DFT results

Lu1 Pt1 Si1 (Pnma, No. 62) was studied in r2SCAN, where its energy above hull equals 0.0 meV/atom, its cohesive energy equals 6.16 eV/atom, its states at Fermi level equals 0.35 per eV per atom, its unenhanced Sommerfeld coefficient equals 2.49 mJ/(mol K²), its density equals 12.44 g/cm³ and its formation energy with spin-orbit coupling equals -1.268 eV/atom.
Au1 La4 Rh3 (Pmm2, No. 25) was studied in r2SCAN, where its energy above hull equals 30 meV/atom, its cohesive energy equals 5.24 eV/atom, its states at Fermi level equals 0.58 per eV per atom, its unenhanced Sommerfeld coefficient equals 10.96 mJ/(mol K²), its density equals 8.97 g/cm³ and its formation energy with spin-orbit coupling equals -0.810 eV/atom.
Hf4 In3 N3 Sc2 (C2/c, No. 15) was studied in r2SCAN, where its energy above hull equals 0.0 meV/atom, its cohesive energy equals 5.82 eV/atom, its states at Fermi level equals 0.26 per eV per atom, its unenhanced Sommerfeld coefficient equals 7.4 mJ/(mol K²), its density equals 9.76 g/cm³ and its formation energy with spin-orbit coupling equals -1.234 eV/atom.
Within r2SCAN, YTiMnGe2 (I-4m2) is found to have an energy above hull of 54 meV/atom, a cohesive energy of 4.64 eV/atom, a states at Fermi level of 0.44 per eV per atom, an unenhanced Sommerfeld coefficient of 5.15 mJ/(mol K²) and a density of 6.04 g/cm³.
ZrPd4Zn3 (R-3m) was studied in r2SCAN, where its energy above hull equals 39 meV/atom, its cohesive energy equals 3.92 eV/atom, its states at Fermi level equals 0.42 per eV per atom, its unenhanced Sommerfeld coefficient equals 7.92 mJ/(mol K²) and its density equals 9.78 g/cm³.
Within r2SCAN, Co2 Cu1 Pd1 Pt4 (P4mm, No. 99) is found to have an energy above hull of 19 meV/atom, a cohesive energy of 5.15 eV/atom, a states at Fermi level of 0.85 per eV per atom, an unenhanced Sommerfeld coefficient of 16.08 mJ/(mol K²), a density of 16.05 g/cm³ and a formation energy with spin-orbit coupling of -0.122 eV/atom.
Experimentally, Cu2 Sb2 Sr1 (P4/nmm) has a Sommerfeld coefficient of 3.9 mJ/(mol K²) (below 3.5 K, by relaxation calorimetry, on a single crystal). Within r2SCAN, Cu2 Sb2 Sr1 (I4/mmm, No. 139) is found to have an energy above hull of 49 meV/atom, a cohesive energy of 3.39 eV/atom, a states at Fermi level of 0.35 per eV per atom, an unenhanced Sommerfeld coefficient of 4.10 mJ/(mol K²), a density of 6.61 g/cm³ and a formation energy with spin-orbit coupling of -0.453 eV/atom.
Within r2SCAN, Ba1 Ga1 Mg1 (P-62m, No. 189) is found to have an energy above hull of 74 meV/atom, a cohesive energy of 2.49 eV/atom, a states at Fermi level of 0.42 per eV per atom, an unenhanced Sommerfeld coefficient of 2.97 mJ/(mol K²) and a density of 4.21 g/cm³.
Within r2SCAN, Ca8InAl2 (Immm) is found to have an energy above hull of 49 meV/atom, a cohesive energy of 2.60 eV/atom, a states at Fermi level of 0.38 per eV per atom, an unenhanced Sommerfeld coefficient of 9.8 mJ/(mol K²) and a density of 2.31 g/cm³.
When Li2IrSi3 (trigonal, P31c) is measured, the Sommerfeld coefficient is 5.298 mJ/(mol K²) (specific heat). Within r2SCAN, Li2IrSi3 (P63/mmc) is found to have an energy above hull of 0.0 meV/atom, a cohesive energy of 4.56 eV/atom, a states at Fermi level of 0.24 per eV per atom, an unenhanced Sommerfeld coefficient of 3.42 mJ/(mol K²), a density of 5.70 g/cm³ and a formation energy with spin-orbit coupling of -0.509 eV/atom.
Ga2 Ir5 La2 (R-3m, No. 166) was studied in r2SCAN, where its energy above hull equals 0.0 meV/atom, its cohesive energy equals 6.23 eV/atom, its states at Fermi level equals 0.59 per eV per atom, its unenhanced Sommerfeld coefficient equals 12.51 mJ/(mol K²), its density equals 14.04 g/cm³ and its formation energy with spin-orbit coupling equals -0.756 eV/atom.
SrBi2Cu2O4Te2 (I4/mmm) was studied in r²SCAN+rVV10, where its energy above hull equals 77 meV/atom, its cohesive energy equals 4.08 eV/atom, its states at Fermi level equals 0.33 per eV per atom, its unenhanced Sommerfeld coefficient equals 8.6 mJ/(mol K²), its density equals 7.35 g/cm³ and its formation energy with spin-orbit coupling equals -1.126 eV/atom.
As1 B2 Nb5 (I4/mcm, No. 140) was studied in r2SCAN, where its energy above hull equals 0.0 meV/atom, its cohesive energy equals 6.68 eV/atom, its states at Fermi level equals 0.25 per eV per atom, its unenhanced Sommerfeld coefficient equals 4.64 mJ/(mol K²) and its density equals 8.14 g/cm³.
Within r2SCAN, Ge1 La1 Sn1 (Cmcm, No. 63) is found to have an energy above hull of 20 meV/atom, a cohesive energy of 4.43 eV/atom, a states at Fermi level of 0.46 per eV per atom, an unenhanced Sommerfeld coefficient of 3.27 mJ/(mol K²), a density of 6.64 g/cm³ and a formation energy with spin-orbit coupling of -0.738 eV/atom.
Within r2SCAN, Lu1 S6 Y5 (C2/m, No. 12) is found to have an energy above hull of 0.0 meV/atom, a cohesive energy of 5.79 eV/atom, a states at Fermi level of 0.43 per eV per atom, an unenhanced Sommerfeld coefficient of 12.1 mJ/(mol K²) and a density of 5.40 g/cm³.
Ge1 La6 Se5 (C2/m, No. 12) was studied in r²SCAN+rVV10, where its energy above hull equals 0.0 meV/atom, its cohesive energy equals 5.69 eV/atom, its states at Fermi level equals 0.44 per eV per atom, its unenhanced Sommerfeld coefficient equals 12.5 mJ/(mol K²) and its density equals 6.29 g/cm³.
CaNiGeSi2 (I4mm) was studied in r2SCAN, where its energy above hull equals 66 meV/atom, its cohesive energy equals 4.46 eV/atom, its states at Fermi level equals 0.27 per eV per atom, its unenhanced Sommerfeld coefficient equals 3.20 mJ/(mol K²) and its density equals 4.56 g/cm³.
Co1 Mg1 Rh1 Ti1 (F-43m, No. 216) was studied in r2SCAN, where its energy above hull equals 74 meV/atom, its cohesive energy equals 4.60 eV/atom, its states at Fermi level equals 0.35 per eV per atom, its unenhanced Sommerfeld coefficient equals 3.24 mJ/(mol K²) and its density equals 7.01 g/cm³.
Within r2SCAN, Al4 Ca2 Cu1 Zn3 (P-4m2, No. 115) is found to have an energy above hull of 62 meV/atom, a cohesive energy of 2.97 eV/atom, a states at Fermi level of 0.35 per eV per atom, an unenhanced Sommerfeld coefficient of 8.3 mJ/(mol K²) and a density of 3.94 g/cm³.
Within r2SCAN, Ti2GaAl5 (Pbam) is found to have an energy above hull of 40 meV/atom, a cohesive energy of 4.17 eV/atom, a states at Fermi level of 0.54 per eV per atom, an unenhanced Sommerfeld coefficient of 10.08 mJ/(mol K²) and a density of 4.05 g/cm³.
Within r2SCAN, Cr1 Pd1 (Pnma, No. 62) is found to have an energy above hull of 48 meV/atom, a cohesive energy of 3.89 eV/atom, a states at Fermi level of 0.97 per eV per atom, an unenhanced Sommerfeld coefficient of 4.56 mJ/(mol K²) and a density of 8.89 g/cm³.
Cu1 Pt5 Sc4 (P4/mmm, No. 123) was studied in r2SCAN, where its energy above hull equals 29 meV/atom, its cohesive energy equals 5.98 eV/atom, its states at Fermi level equals 0.34 per eV per atom, its unenhanced Sommerfeld coefficient equals 8.1 mJ/(mol K²), its density equals 12.08 g/cm³ and its formation energy with spin-orbit coupling equals -1.118 eV/atom.
Within r2SCAN, B1 Co3 La1 Si1 (P6/mmm, No. 191) is found to have an energy above hull of 55 meV/atom, a cohesive energy of 5.23 eV/atom, a states at Fermi level of 0.33 per eV per atom, an unenhanced Sommerfeld coefficient of 4.62 mJ/(mol K²) and a density of 7.74 g/cm³.
Au1 In1 Nb6 (Pm-3, No. 200) was studied in r2SCAN, where its energy above hull equals 34 meV/atom, its cohesive energy equals 5.63 eV/atom, its states at Fermi level equals 1.50 per eV per atom, its unenhanced Sommerfeld coefficient equals 28.32 mJ/(mol K²), its density equals 9.93 g/cm³ and its formation energy with spin-orbit coupling equals -0.100 eV/atom.